Measurements on NiFe2O4 (spinel, Fd-3m, 56 atoms per cell, X-ray diffraction) yield a unit cell volume of 577 Å³.
Measurements on BaMnO3 (β, hexagonal, P63/mmc, Z = 4, X-ray diffraction) yield a unit cell volume of 260.9 Å³.
By experiment, one obtains for CuS (covellite, P63/mmc, Z = 6) a unit cell volume of 204.4 Å³.
Measurements on Mg3B7O13Cl (boracite, cubic, F-43c, 192 atoms per cell, high-temperature phase, above 266 C) yield a unit cell volume of 1772 Å³.
Measurements on Cu2NiSn (Fm-3m, Z = 4, diffraction) yield a unit cell volume of 212.1 Å³.
By experiment, one obtains for Y3Ni6Al2 (Ce3Ni6Si2 type, Im-3m, 44 atoms per cell) a unit cell volume of 714.5 Å³.
By experiment, one obtains for NiZr2 (cubic, Fd-3m, Z = 32, rapidly quenched by melt spinning, X-ray diffraction) a unit cell volume of 1847 Å³.
By experiment, one obtains for Y2Fe14B (tetragonal, P42/mnm, Z = 4, single crystal) a unit cell volume of 910.9 Å³.
Measurements on Mo2B (CuAl2 type, I4/mcm, 12 atoms per cell) yield a unit cell volume of 145.8 Å³.
Measurements on InFeCo2 (Fm-3m, 16 atoms per cell, diffraction) yield a unit cell volume of 186.8 Å³.
By experiment, one obtains for FeNi3 (Cu3Au (L1_2) type, Pm-3m, Z = 1, ordered state) a unit cell volume of 44.82 Å³.
By experiment, one obtains for Li4Mo6S8 (R-3, hexagonal axes, Z = 3) a unit cell volume of 863.3 Å³.
By experiment, one obtains for Ta (bcc, Im-3m, 2 atoms per cell, 293 K) a unit cell volume of 36 Å³.
Measurements on YAlCu (P-62m, 9 atoms per cell, Single-crystal X-ray diffraction) yield a unit cell volume of 172.3 Å³.
By experiment, one obtains for CaCu2O3 (Pmmn, Z = 2) a unit cell volume of 140.4 Å³.
Measurements on V3Co (cubic, Pm-3n, Z = 2) yield a unit cell volume of 102.2 Å³.
By experiment, one obtains for NbN (δ, cubic, Fm-3m, 8 atoms per cell) a unit cell volume of 84.6 Å³.
By experiment, one obtains for Mn3Al9Si (P63/mmc, Z = 2) a unit cell volume of 378.6 Å³.
Measurements on AlNi (Pm-3m, 2 atoms per cell, diffraction) yield a unit cell volume of 23.91 Å³.
Measurements on ZrNiSn (F-43m, Z = 4, powder X-ray diffraction) yield a unit cell volume of 228.6 Å³.
Measurements on SrCl2 (fluorite type, Fm-3m, 12 atoms per cell) yield a unit cell volume of 339.6 Å³.
Measurements on FeO (rock-salt (wustite), Fm-3m, 8 atoms per cell, iron-deficient, approximate) yield a unit cell volume of 79.51 Å³.
By experiment, one obtains for Zr(Al0.25Co0.75)2 (alloy, C14, P63/mmc, 12 atoms per cell) a unit cell volume of 177.3 Å³.
Measurements on CaI2 (hexagonal, P-3m1, Z = 1) yield a unit cell volume of 121.5 Å³.
By experiment, one obtains for MgGeO3 (ilmenite, R-3, hexagonal axes, Z = 6) a unit cell volume of 290.3 Å³.
By experiment, one obtains for LiIn (NaTl type, Fd-3m, 16 atoms per cell, powder, 300 K, X-ray Guinier diffraction) a unit cell volume of 314 Å³.
By experiment, one obtains for MnC4N6 (Pnnm, Z = 2, diffraction) a unit cell volume of 339 Å³.
Measurements on DyCoGa5 (HoCoGa5 type, P4/mmm, 7 atoms per cell) yield a unit cell volume of 120.9 Å³.
Measurements on CeB2Ru3 (P6/mmm, 6 atoms per cell, diffraction) yield a unit cell volume of 79.13 Å³.
Measurements on Cs4Ru2Cl10O (Pbca, 68 atoms per cell, 293 K, diffraction) yield a unit cell volume of 2045 Å³.
By experiment, one obtains for TaNi2Te2 (Pnma, Z = 4, diffraction) a unit cell volume of 393.6 Å³.
Measurements on LiCdP (MgAgAs type, F-43m, Z = 4) yield a unit cell volume of 226.5 Å³.